Crystal  Space group  System  Theory  Result  lab value
LiSn4Se8  F-43m  -  r2SCAN  coherence length without defects in r2SCAN 883 nm; London penetration depth without defects in r2SCAN 90 nm; product of λ and the phonons' mean square energy in r2SCAN 98 meV²; logarithmic mean energy of the phonons that couple in r2SCAN 12.4 meV  -
Ta₃KTe₆  #148  -  optB86b-vdW  volume 32 Å³/atom  -
HfLu₂CaO₆  #31  non-spin-polarized  r2SCAN  density 9.37 g/cm³; cohesive energy 7.02 eV/atom  -
Hg₂S  #224  -  PBE  volume 39 Å³/atom  -
PtNiCr₂  #139  -  PBE  volume 13 Å³/atom  -
Li4Ni3Fe4O11  Cm  -  r2SCAN+U  largest atomic moment 3.97 μB; magnetisation 0.00 T; lead of parallel spins over the best other order -53 meV per magnetic atom  -
ScTeI  Pmmn  -  G0W0@r2SCAN (with r2SCAN's spin-orbit coupling added)  computed least direct gap by G0W0 with spin-orbit coupling 1.75 eV; computed excess of the least direct gap over the band gap by G0W0 with spin-orbit coupling 0.03 eV  -
EuCaF₄  #141  -  r2SCAN  largest atomic moment 6.77 μB; magnetisation 0.92 T; lead of parallel spins over the best other order 1 meV per magnetic atom  -
Pt₂PdCa₂  #71  -  PBEsol  phonon-limited resistivity at 300 K 17 μΩ cm  -
Cr₂GeO₅  #2  transition: Néel  r2SCAN fit to orders, Monte Carlo  Néel temperature by the fit to orders 68 K  -
AlBAs₂  #115  -  PBEsol  computed band gap 0.6 eV  -
chalcopyrite copper aluminum diselenide  -  (110) surface plane, 8.0-Å-thick slab  PBE  mean distance to the nearest neighbour 2.374 Å; distance between the film's outermost nuclei 6.798 Å; shortest distance between two atoms 2.322 Å  -
pyrochlore lanthanum dititanate  #227  -  HSE06  computed band gap 4.4 eV  La2Ti2O7 (P21): optical gap 4.0 eV
SiGe  P-3m1  -  MS2  computed smallest direct gap 0.597 eV  -
Na2S  P-62m  -  r2SCAN  volume 21 Å³/atom  Na2S (Fm-3m): volume 23.39 Å³/atom (diffraction)
hexagonal zinc sulfide  -  biaxially strained by -3% in the (112̄0) plane  rev-vdW-DF2  hole mass (harmonic mean over directions) 0.416 m_e  unstrained ZnS (P63mc): hole mass 0.49 m_e (in the basal plane, top)
TaSiC₂  #187  -  PET-OMat-S (machine-learned potential)  shear modulus (Hill average) 42.42 GPa; Young's modulus (Hill average) 118.4 GPa; elastic constant C11 281.6 GPa; elastic constant C12 253.3 GPa; elastic constant C13 87.63 GPa; elastic constant C33 309.1 GPa  -
BaMgF₄ (barium magnesium fluoride)  #36  -  GW (G0W0@r2SCAN)  computed band gap 11.6 eV  optical gap 9.5 eV (absorption onset from transmission and excitation spectra)
HfGeO4  Cmmm  -  PBEsol  lowest optical phonon at the zone centre (negative if imaginary) 132.1 cm⁻¹; mean electronic relative permittivity 4.686; long-wavelength refractive index (mean over directions) 2.165  -
Zr₂InLu₃F₂₀  #1  -  r2SCAN  density 4.42 g/cm³; cohesive energy 5.68 eV/atom  -
PbWO4  I41/amd  -  HSE06  computed least direct gap 4.78 eV  PbWO4 (scheelite, I41/a): band gap 3.9 eV
layered RhLiO₂  -  -  PBEsol  computed smallest direct gap 1.413 eV  -
CoI₂ (cobalt(II) iodide)  -  free-standing 2D crystal, two monolayers in the same orientation, iodine above iodine  rev-vdW-DF2  density of states within about 0.2 eV of the Fermi level 0.830 states/eV per atom; spin polarisation near the Fermi level 98.62 %; largest spin moment on one atom 0.899 μB; binding energy of the two layers 0.202 J/m²  -
CrMnF₄  #140  -  r2SCAN+rVV10  density 4.37 g/cm³; energy above competing phases 32 meV/atom; cohesive energy 4.61 eV/atom  -
ZnRuLu₂  #123  -  r2SCAN  coherence length without defects in r2SCAN 2770 nm; London penetration depth without defects in r2SCAN 44 nm; product of λ and the phonons' mean square energy 69 meV²; logarithmic mean energy of the phonons that couple in r2SCAN 11.2 meV  -
Be2C  Fm-3m  +0.8% uniaxial strain along [111]  optB86b-vdW  volume 7 Å³/atom  unstrained Be2C (Fm-3m): volume 6.77 Å³/atom (diffraction)
NbTaC  #156  -  r2SCAN  density 11.33 g/cm³; energy above competing phases 3 meV/atom; cohesive energy 7.98 eV/atom; states at Fermi level 0.23 per eV per atom  -
CsCuI2  I-42d  -  r2SCAN  density 4.73 g/cm³; energy above competing phases 57 meV/atom; cohesive energy 2.73 eV/atom  -
MgYSi  #139  -  r2SCAN  density 3.59 g/cm³; energy above competing phases 30 meV/atom; cohesive energy 4.12 eV/atom; states at Fermi level 0.35 per eV per atom  -
CoMn₂O₄ (cobalt manganite)  #70  -  r2SCAN+U  density 5.07 g/cm³; energy above competing phases -29 meV/atom  -
MgRh2Sn  Fm-3m  -  r2SCAN  density 9.34 g/cm³; energy above competing phases -48 meV/atom; cohesive energy 4.63 eV/atom; states at Fermi level 0.40 per eV per atom  -
TiCu₂O₃  #11  -  HSE06  volume 13 Å³/atom  -